DFT results

Fe3Co (space group Cmmm), (010) surface, 6.0 Å film | r2SCAN meta-GGA | density of electronic states g(E) within roughly 0.2 eV on either side of the Fermi level 0.686 states/eV per atom | spin polarisation in the vicinity of the Fermi level -61.93 % | highest spin moment of any atom 2.995 Bohr magnetons
Hg₈Sb₃O₄F₁₅ (space group P1̄) | r2SCAN meta-GGA | theoretical density 7.04 g/cc | decomposition energy ΔEd (compound minus competing phases) 37 meV per atom | cohesive energy Ec 2.88 eV per atom
Zn2STe (space group R3m), +2.25% biaxial strain in the (0001) plane | DFT (PBEsol) | ε⊥ (normal to the (0001) plane) -1.368 %
NaNbB₄ (space group P6/mmm) | r2SCAN meta-GGA | ΔEf -0.4 eV per atom
NaScIn2F6 (space group Fm-3m) | r2SCAN meta-GGA | theoretical density 4.34 g/cc | cohesive energy Ec 4.52 eV per atom
LaLuSb (space group I4/mmm) | r2SCAN meta-GGA | max. atomic moment 0.29 Bohr magnetons | magnetization 0.00 T | absolute value of the spin polarization at EF 0.0 % | E(lowest non-FM order) − E(FM) -7 meV per magnetic atom
Rb2O (space group P42/mnm) | rev-vdW-DF2 | mean atomic volume 30 Å³ per atom; vs expt.: Rb2O (Fm-3m): volume 25.52 Å³/atom (diffraction)
PbGa₂O₄ (space group Ama2) | r²SCAN with spin-orbit coupling | r2SCAN spin splitting at the valence band maximum 11 meV | valence-band-edge Rashba constant calculated with r²SCAN 0.11 eV Å | r2SCAN share of the spin texture along one axis near the VBM 63 % | overall single-axis fraction of the VBM spin texture (r2SCAN) 63 % | CBM spin splitting (r2SCAN) 244 meV
tolovkite (IrSbS) | DD-r²SCANH with spin-orbit coupling | difference between the lowest direct and fundamental band gaps (E_dir − Eg) in DD-r2SCANH 0.14 eV
ThO2 (space group Fm-3m), temperature: 300 | PET-OMat, anharmonic (SCPH), on a structure that the potential relaxed and DFT didn't | lowest static phonon frequency in the supercell at 300 K (SCPH, machine-learned potential) 69 1/cm | lowest static phonon frequency among unit-cell-doubling modes at 300 K from SCPH using a machine-learning interatomic potential 90 1/cm | lowest static optical phonon frequency at Γ, if that mode is polar (SCPH, ML potential, 300 K) 256 1/cm | lattice anharmonicity σ from SCPH calculations at 300 K with a machine-learned force field 0.20 | MLIP-based SCPH lattice vibrational free energy at 300 K 21.6 meV per atom | lowest temperature of dynamical stability from SCPH with an MLIP 0.0 K
RhAsS (space group Pca2₁) | r2SCAN meta-GGA | theoretical density 7.11 g/cc | decomposition energy ΔEd (compound minus competing phases) -176 meV per atom | cohesive energy Ec 4.50 eV per atom; vs expt.: RhAsS (pyrite-type derivative): density 7.22 g/cm³ (298 K, X-ray density)
YRhTe (space group F-43m) | r2SCAN meta-GGA | mean atomic volume 23 Å³ per atom
GeICl (space group Pnma) | r2SCAN meta-GGA | theoretical density 4.03 g/cc | decomposition energy ΔEd (compound minus competing phases) 69 meV per atom | cohesive energy Ec 2.69 eV per atom
PtBe (space group Cmcm) | DFT (PBE) | mean atomic volume 12 Å³ per atom
Sr₂BeWN₄ (space group I4̄) | r2SCAN meta-GGA | ΔEf -1.0 eV per atom
Ti₄N₄Cl₃Br (space group Fmm2), 2D slab, thickness 1 layer | PBE+D3(BJ) | cleavage energy Ecl 0.3 J m-2
SiS₂ (space group P3₁21) | r²SCAN+rVV10 | theoretical band gap Eg 2.7 eV
beta-PbO₂, under 6 GPa pressure | WC | mean atomic volume 14 Å³ per atom; vs expt.: PbO2 (P42/mnm) at ambient pressure: volume 13.88 Å³/atom (diffraction)
ReCoC (space group P63mc) | r2SCAN meta-GGA | max. atomic moment 1.71 Bohr magnetons | magnetization 0.67 T | absolute value of the spin polarization at EF 7 % | E(lowest non-FM order) − E(FM) 34 meV per magnetic atom
Mg3Au (space group I-4) | r2SCAN meta-GGA | mean atomic volume 20 Å³ per atom; vs expt.: Mg3Au (P-3c1): volume 19.73 Å³/atom (diffraction)
K₂MgCr₂O₈·2H₂O (space group P1̄) | r²SCAN+rVV10 | theoretical density 2.71 g/cc | decomposition energy ΔEd (compound minus competing phases) -23 meV per atom | cohesive energy Ec 4.48 eV per atom; vs expt.: density 2.59 g/cm³ (triclinic)
TaTi₃Si₄ (space group Pmmm), neutral tantalum on the titanium site (site 2 of 3), 32-atom supercell, elemental reference states | LAK (remark: doubtful: it includes the strain energy of another functional's geometry) | E_form 0.6 eV
Mg3CTe (space group Pm-3m), neutral Te vacancy, 40-atom cell, from the pure elements | DFT (PBEsol) | E_form 3.1 eV
Ca₂VN₃ (space group C2/c) | r²SCAN+rVV10 with independent particles and HSE06's gap, at 589 nm | optical birefringence at λ = 589 nm (provided ħω is below the direct bandgap) 0.099 | index of refraction at λ = 589 nm (if hν is below the direct bandgap) 2.72